First-principles data

According to r²SCAN+rVV10, AsTe₃ [R3̄m, no. 166] has a rigidity modulus of 12 GPa and an elastic modulus of 34 GPa.
According to r2SCAN, BaSrSn₃ [Cmcm, no. 63] has an electron occupation of the 5p subshell per barium atom of 6.0, a band center ε_5p − E_F of occupied Ba states of -14.11 eV, an electron occupation of the 5s subshell per tin atom of 1.6, a band center ε_5s − E_F of occupied Sn states of -7.17 eV, an electron occupation of the 5p subshell per tin atom of 3.2 and a band center ε_5p − E_F of occupied Sn states of -2.10 eV.
At the r2SCAN level, Li4Y3ScS8 [R-3m] shows an in-plane (ab) electron effective mass of 0.58 m0 and an effective mass of electrons along the crystallographic c axis of 0.89 m0.
At the r2SCAN level, the (001) surface of Rb2Pb4O7 [P-1] (ending in 2 O over Pb2O) shows a surface energy γ of 0.56 J/m^2.
At the optB86b-vdW level, Pb₄AtI₇ [Cm, no. 8] shows a hole effective mass m_h* harmonically averaged over directions of 0.883 m0.
According to r²SCAN + SOC, holes in SrAl₂O₄ [C2, no. 5] (remark: The holes are so heavy that they may hop rather than move in bands, which the calculation assumes) has a Seebeck coefficient α for a doping density of 1e+18/cm³ at 600 K of 851 μV K⁻¹, a Seebeck coefficient α for a doping density of 1e+19/cm³ at 600 K of 652 μV K⁻¹, a Seebeck coefficient α for a doping density of 1e+20/cm³ at 600 K of 454 μV K⁻¹ and a Seebeck coefficient α for a doping density of 1e+21/cm³ at 600 K of 255 μV K⁻¹.
According to r²SCAN+rVV10, RbMg₄Bi₂As [P4/mmm, no. 123] has a convex hull distance ΔE_hull of 19 meV per atom, a cohesive energy E_c of 2.60 eV/atom, a crystal density of 4.76 g/cm^3 and a formation energy E_f calculated with spin–orbit coupling (SOC) of -0.556 eV/atom.
According to r²SCAN+U+rVV10, Mn4(C2O4)(PO4)2·2H2O [P21/c] has an average Bader volume of Mn of 10.5 Å3, an average Bader volume of H of 1.8 Å3, an average Bader volume of C of 5.2 Å3, an average Bader volume of P of 2.8 Å3 and an average Bader volume of O of 15.4 Å3.
According to r²SCAN+rVV10 shifted to the HSE06 gap, Tl₂TiCl₄F₂ [C2/m, no. 12] has an energy at which direct absorption first reaches 1 per micrometre of 3.18 eV, a theoretical absorption edge offset above E_g of 0.21 eV, an energy at which direct absorption first reaches 10 per micrometre of 3.22 eV, an α_dir(589 nm) of 0.00 per μm and a maximum theoretical PV efficiency for a 0.5-micrometer-thick absorber (direct absorption only) of 2.7 %.
At the PBEsol level, delafossite CuInO₂ [R3̄m, no. 166] (+1.12% shear strain between [0001] and [11-20]) shows a theoretical bandgap energy of 0.37 eV.
At the r2SCAN level, ScCm₂NbO₇ [Imma, no. 74] shows a convex hull distance ΔE_hull of 32 meV per atom, a cohesive energy E_c of 6.91 eV/atom, a crystal density of 8.46 g/cm^3, a total magnetic moment of 0.00 μB per formula unit and a formation energy E_f calculated with spin–orbit coupling (SOC) of -3.452 eV/atom.
At the r²SCAN+rVV10 level, Mg3InSe4 [P-43m] shows an absorptive part of the interband relative permittivity at 3 eV of 0.46 and an absorptive part of the interband relative permittivity at 5 eV of 4.1.
At the SevenNet-0 (machine-learned potential) level, TiAg₂Al [Fm3̄m, no. 225] shows an atomic volume of 16.9 Å³/atom.
At the r²SCAN+U level, Na9U3Si4O20F2 [P2/m] shows an electron occupation of the 6d subshell per uranium atom of 1.7, a normalized first moment of the occupied U 6d projected density of states about the VBM of -5.10 eV, an electron occupation of the 5f subshell per uranium atom of 2.5, a normalized first moment of the occupied U 5f projected density of states about the VBM of -3.23 eV, an electron occupation of the 3p subshell per silicon atom of 0.9 and a normalized first moment of the occupied Si 3p projected density of states about the VBM of -5.81 eV.
According to r²SCAN+rVV10, the 121Sb Mössbauer spectrum of Tl₅Sb₂Br₁₂ [C2/m, no. 12] has a δ(Sb) relative to InSb of -9.70 mm/s, a nuclear quadrupole coupling constant of antimony of 4.84 mm/s, a main component V_zz of the EFG tensor at Sb of -11.0 ×10²¹ V/m² and a Sb-site field-gradient asymmetry parameter of 0.21.
According to r²SCAN+D3(BJ), C8H28F6N2O4V2 [P-1] has a lattice parameter along the a axis of 6.893 angstrom, a unit cell dimension b of 8.008 angstrom, a unit-cell edge length c of 8.934 angstrom, a crystal density of 1.682 g/cm^3, a mean NN distance of 1.209 angstrom and a shortest H–neighbor distance in the first coordination shell of 0.985 angstrom. As measured, it has a = 7.012, b = 8.119, c = 9.047 Å (single crystal, single-crystal X-ray diffraction, on the paper's own axes).
At the r2SCAN level, NaTl₃Be₂F₈ [P3̄m1, no. 164] shows an average partial charge on sodium by Bader partitioning of 0.91 e, an average partial charge on thallium by Bader partitioning of 0.89 e, an average partial charge on beryllium by Bader partitioning of 1.78 e and an average partial charge on fluorine by Bader partitioning of -0.89 e.
According to r²SCAN+rVV10, Sb₃AsS₆ [P2₁/m, no. 11] has an electron m* (∥ b) of 0.15 m0, an effective electron mass at 7° to the [101] direction of 2.0 m0 and an effective electron mass at 10° to the [101̄] direction of 4.2 m0.
According to r2SCAN, K2InGaO4 [I-4] has an electron density-of-states effective mass of 0.40 m0, a conduction-band effective DOS at 300 K of 6.3e+18 cm⁻³, an energy of the next conduction band above the lowest one of 4.06 eV, a hole effective mass of 2.6 m0, a hole density-of-states effective mass of 2.6 m0 and a N_V (300 K) of 1.1e+20 cm⁻³.
According to r2SCAN, Fe₃Ni₄Ga [P4/mmm, no. 123] has an electronic density of states near the Fermi level (within about 0.2 eV) of 0.531 states/eV per atom, an electron spin polarization in an energy window around E_F of -49.37 % and a max. atomic spin moment m_s of 3.071 μB.
According to HSE06, delafossite AgInO2 [R-3m] (-3% uniaxial strain along [11-20], other dimensions held) has a theoretical E_g (direct) of 2.582 eV, a ΔE vs. the undeformed cell of 8.033 meV per atom and a longitudinal stress in uniaxial tension (+) or compression (−) of -5.956 GPa. In experiments on unstrained AgInO2 (3-layer polytype, R-3m), the smallest direct gap is 3.0 eV (powder, diffuse reflectance).
According to r²SCAN+U, KMg₂MoF₈ [C2/m, no. 12] has a volume magnetization μ_0M of 0.20 T.
According to r2SCAN, La₂Ag₃Ga₄Al [P4̄m2, no. 115] has a density of states at the Fermi energy of 0.40 per eV per atom.
At the r²SCAN+rVV10 level, Rb2Pu2ZrSe6 [C2/m] shows a theoretical bandgap energy of 0.48 eV.